When cobalt monogermanide (Pnma, no. 62) is calculated with r2SCAN meta-GGA, the maximum integrated spin magnetization within an atomic sphere is 1.02 Bohr magnetons and the stabilization energy of the best altermagnetic state over the best competing magnetic state is -57 meV per magnetic atom.
Experimentally, Ca2CoTeO6 (P21/c) has an ordered moment of 2.37 μB (for Co, at 2.2 K, by neutron diffraction, on a powder). We ran r²SCAN+U on Ca2CoTeO6 (P21/c, no. 14) and found that its maximum integrated spin magnetization within an atomic sphere is 2.62 Bohr magnetons and its stabilization energy of the best altermagnetic state over the best competing magnetic state is -0.8 meV per magnetic atom.